By experiment, one obtains for Sb8Pb7S19 (C2/c, Z = 4, diffraction) a unit cell volume of 3464 Å³.
Measurements on TbMn6Sn6 (HfFe6Ge6-type hexagonal, P6/mmm, 13 atoms per cell, 300 K, powder XRD) yield a unit cell volume of 239.2 Å³.
Measurements on C12H8Cl2MnN4Se2 (P-1, Z = 1, 100 K, diffraction) yield a unit cell volume of 360.3 Å³.
By experiment, one obtains for Zr5Si4 (tetragonal, P41212, 36 atoms per cell, X-ray diffraction) a unit cell volume of 659.7 Å³.